DFT results

## monoclinic potassium bismuth chromium chloride KBiCrCl6 [C2/c]
r²SCAN+U+rVV10 results
net magnetic moment: 0.44 μB per atom

## orthorhombic barium calcium copper oxide BaCaCu4O8 [Cmmm]
DFT-r2SCAN results
net magnetic moment: 0.00 μB per atom

## RaN2 [C2/c]
DFT-r2SCAN results
net magnetic moment: 0.00 μB per atom

## Th2NiC2 [I4/mmm]
DFT-r2SCAN results
net magnetic moment: 0.00 μB per atom

## Ti12Al3Sn [Pmmm]
DFT-r2SCAN results
net magnetic moment: 0.84 μB per atom

## NiGeO3 [R-3]
r²SCAN+U results
net magnetic moment: 0.00 μB per atom

## Ba4O3 [R-3m]
DFT-r2SCAN results
net magnetic moment: 0.00 μB per atom

## monoclinic Fe2O2(TeO3) [P2_1/c]
r²SCAN+U results
net magnetic moment: 0.00 μB per atom

## cubic Ti-Mo-Mn compound TiMoMn4 [F-43m]
DFT-r2SCAN results
net magnetic moment: 0.00 μB per atom

## tetragonal Mn-Ni compound MnNi3(100) surface [I4/mmm], 5.2-Å-thick slab
vdW-DF2 results
remark: not the ground state
net magnetic moment: 1.32 μB per atom

## tetragonal magnesium zinc manganese oxide MgZn2MnO4 [I-42m]
r²SCAN+U results
net magnetic moment: 0.00 μB per atom

## monoclinic lithium vanadium sulfide LiVS2 [C2/m]
LDA (VWN) results
net magnetic moment: 0.00 μB per atom

## orthorhombic CsH2PO2 [Pnma]
DFT-r2SCAN results
net magnetic moment: 0.00 μB per atom

## orthorhombic Cs2MoBr5Cl [Fmm2]
r²SCAN+U+rVV10 results
net magnetic moment: 0.00 μB per atom

## monoclinic nickel gold sulfide NiAu4S3 [C2/c]
DFT-r2SCAN results
net magnetic moment: 0.00 μB per atom

## trigonal zinc manganese sulfide Zn4MnS5 [P3m1]
DFT-r2SCAN results
net magnetic moment: 0.00 μB per atom

## tetragonal Mg2SnSiP4 [I-4]
r²SCAN+rVV10 results
net magnetic moment: 0.00 μB per atom

## orthorhombic Gd-Ru-Al compound GdRu2Al10 [Cmcm]
DFT-r2SCAN results
net magnetic moment: 0.00 μB per atom

## cubic barium iron oxide BaFeO3 [Pm-3m], (001) plane strained biaxially by -1.5%
BEEF-vdW results
net magnetic moment: 0.71 μB per atom
experimental value: unstrained BaFeO3 (cubic perovskite, Pm-3m): saturation moment per atom = 0.7 μB (powder, in a saturating field, magnetisation)

## rhombohedral scandium chromium hafnium sulfide ScCr2HfS6 [R3]
DFT-r2SCAN results
net magnetic moment: 0.70 μB per atom

## tetragonal Na2CuSiS4 [I-4]
DFT-r2SCAN results
net magnetic moment: 0.12 μB per atom

## orthorhombic rubidium manganese titanium sulfide Rb2MnTiS4 [Fddd]
r²SCAN+rVV10 results
net magnetic moment: 0.00 μB per atom

## cuspidine-type Gd4Ga2O9
DFT-r2SCAN results
remark: the magnetic order is undecided
net magnetic moment: 0.00 μB per atom

## orthorhombic lanthanum yttrium telluride LaY2Te4 [Cmcm]
r²SCAN+rVV10 results
net magnetic moment: 0.00 μB per atom